* Cu5AuIn2 [I4/mmm]: optB88-vdW average volume per atom 15.2 Å³ per atom
* Ag2BiGaTe4 [I-4]: LDA lowest zone-center optical phonon frequency (negative if imaginary) 20.37 1/cm
* Sr2Rh4PtB4 [Fmmm]: r²SCAN unscreened Drude plasma frequency ħω_p 2.28 eV, minimum unscreened plasma energy over polarizations 1.82 eV, lowest volume plasmon energy Ep 13.81 eV, plasmonic quality factor −ε1/ε2 at 633 nm 0.16, solar-weighted absorptance of an optically thick sample 48 %, visible light transmission (VLT) through a 10 nm film 31 %
* Pb3O2Br2 [Pnma]: r²SCAN+rVV10 Br 4p orbital occupancy per atom 5.4, DOS-weighted average of E − E_VBM over occupied Br 4p states -1.82 eV
* IrSn [P-3m1], Al substituting for Sn, 1 in 18: HSE substitutional energy -0.28 eV
* ZnGaON [Pmc21]: r²SCAN (remark: signs depend on the cell's orientation) electronic contribution to the Pockels coefficient r33 1.23 pm/V, electronic contribution to the Pockels coefficient r23 -0.34 pm/V, electronic contribution to the Pockels coefficient r42 -0.34 pm/V, electronic contribution to the Pockels coefficient r13 0.00 pm/V, electronic contribution to the Pockels coefficient r51 0.00 pm/V
* Si2Se3 [R-3]: r²SCAN+rVV10 average volume per atom 28.3 Å³ per atom
* Nb10Ge7 [P-31m]: r²SCAN mass density 8.39 g/cm³, decomposition energy ΔEd (compound minus competing phases) 8 meV per atom, cohesive energy per atom 5.90 eV/atom, DOS at the Fermi level 0.57 per eV per atom
* PtSO4 [Cc]: r²SCAN+rVV10 electron effective mass along the b axis 0.91 m_0, conduction-band effective mass along a 0.91 m_0
* PtBi2 on 4H-SiC(000-1): r²SCAN interfacial energy 1.30 J/m^2
* CaPa(PO4)2 [P-1]: r²SCAN magnetization M 0.08 μB per atom
* HfZr2Al [P4/mmm]: r²SCAN (remark: metallic, and in good metals electrons carry most of the heat) electronic part of the thermal conductivity at room temperature derived from the electrical resistivity via the W–F law 20 W/m·K, B/G 1.99, longitudinal speed of sound 4.78 km s⁻¹, shear-wave speed cs 2.62 km s⁻¹, Debye velocity 2.93 km s⁻¹, Debye temperature θD 314 K, minimum lattice thermal conductivity κ_min 0.73 W/m·K
* (100) Ti2In5 surface [P4/mbm], 14.9 Å film: GGA-PBEsol calculated Eg 0.00 eV [observed: bulk Ti2In5 (P4/mbm): band gap = 0 eV (metallic, no gap)]
* (110) rutile magnesium fluoride surface [P42/mnm], 16.4 Å film: HSE calculated Eg 8.24 eV [observed: bulk MgF2 (P42/mnm): band gap = 12.2 eV]
* Li(110) bonded to VC(001): r²SCAN+rVV10 interfacial cleavage energy 2.16 J/m^2, work of adhesion (capped at twice the metal surface energy) 1.10 J/m^2, Young contact angle θY 0 degrees, metal–substrate distance 2.06 angstrom
* UFeAs [C2/m]: r²SCAN worst-axis resistivity scaling figure of merit ρ0 × λ 665 ×10⁻¹⁶ Ω m²
* TiHfTaSe6 [P3m1]: rVV10 average volume per atom 23.7 Å³ per atom
* PbNi2SnO6 [R3], double counting: following, bands: r2scan, kelvin: 600: r²SCAN+DMFT at 600 K magnetic-ion share of the DMFT DOS at the gap edge where that share is smaller (0 if gapless or if a wide band sets the gap) 0.00 %
* Ag2GaAlS4 [I-4]: r²SCAN highest linear electro-optical (Pockels) coefficient 2.81 pm/V, (n³r)_max 38.4 pm/V, largest electro-optic n³r normalised to the permittivity along the field 4.63 pm/V
* InSiS3 [P-31m]: HSE06+D3 calculated smallest valence-to-conduction band separation at the same k-point 3.02 eV, mass density 3.82 g/cm³, decomposition energy ΔEd (compound minus competing phases) 4 meV per atom
* Y2Cu6Ga [P-3m1]: r²SCAN intraband plasma frequency 4.31 eV, Fermi velocity vF (rms) 5.05 ×10⁵ m/s, ρ0 × λ 15.2 ×10⁻¹⁶ Ω m², plasma frequency along the direction where it is lowest 4.13 eV, highest plasma frequency ωp in any direction 4.66 eV, ρλ product along the best axis 13.7 ×10⁻¹⁶ Ω m²
* PdCu3Ga8 [Pm-3m]: r²SCAN ε″ (interband, 0.5 eV) 133, ε″ (interband, 0.75 eV) 84, ε″ (interband, 1 eV) 32, ε″ (interband, 1.25 eV) 18, ε″ (interband, 1.5 eV) 15, ε″ (interband, 2 eV) 19
* AlSiSe3 [P-31m], Se-site As, in the growth that favours it most: r²SCAN+rVV10 with HSE06 band edges defect formation enthalpy with the Fermi energy at midgap 1.25 eV
* BaSb2B2O7 [R32], Sb-site Sm, in the growth that favours it most: r²SCAN with HSE06 band edges defect formation enthalpy with the Fermi energy at midgap 2.57 eV
* Ni5Pt7 [Pm]: r²SCAN magnetization 0.48 T, degree of spin polarisation at the Fermi energy -38 %
* Al4SbP3 [P21], on the lattice of Al4SbAs3: r²SCAN lowest zone-center optical phonon frequency (negative if imaginary) 88.41 1/cm
* Pb9TiO11 [P4]: r²SCAN+rVV10 elastic stiffness constant C11 134 GPa, elastic stiffness constant C12 38.9 GPa, elastic stiffness constant C13 24.7 GPa, elastic stiffness constant C33 17.7 GPa, elastic stiffness constant C44 25.7 GPa, elastic stiffness constant C66 27.1 GPa
* La3Zn2Ga3 [Cmcm]: r²SCAN unscreened Drude plasma frequency ħω_p 1.60 eV, minimum unscreened plasma energy over polarizations 1.40 eV, lowest volume plasmon energy Ep 12.69 eV, solar-weighted absorptance of an optically thick sample 42 %, visible light transmission (VLT) through a 10 nm film 18 %, hyperbolic bandwidth 0.00 eV
* SnS2 [Fd-3m]: r²SCAN electron Fröhlich coupling constant 1.05, polaron binding energy for electrons 36 meV, effective mass of the electron polaron 0.53 m_0, hole Fröhlich parameter αh 1.71, E_bind of the hole polaron 58 meV, polaron mass for holes 1.4 m_0
* Ca2LaNi8Pt [R-3m]: r²SCAN intraband plasma frequency 2.86 eV, Fermi velocity vF (rms) 2.81 ×10⁵ m/s, ρ0 × λ 18.4 ×10⁻¹⁶ Ω m², plasma frequency along the direction where it is lowest 2.81 eV, highest plasma frequency ωp in any direction 2.89 eV, ρλ product along the best axis 18.0 ×10⁻¹⁶ Ω m²
* Sc2Mg2AgAu2Zn [P-4m2]: r²SCAN intraband plasma frequency 5.03 eV, Fermi velocity vF (rms) 5.73 ×10⁵ m/s, ρ0 × λ 11.9 ×10⁻¹⁶ Ω m², plasma frequency along the direction where it is lowest 4.94 eV, highest plasma frequency ωp in any direction 5.07 eV, ρλ product along the best axis 11.6 ×10⁻¹⁶ Ω m²
* Ba2AuSi [Cmcm]: r²SCAN real part ε1 of the complex permittivity for 633 nm light 0.67, imaginary part of the relative permittivity at 633 nm 7.3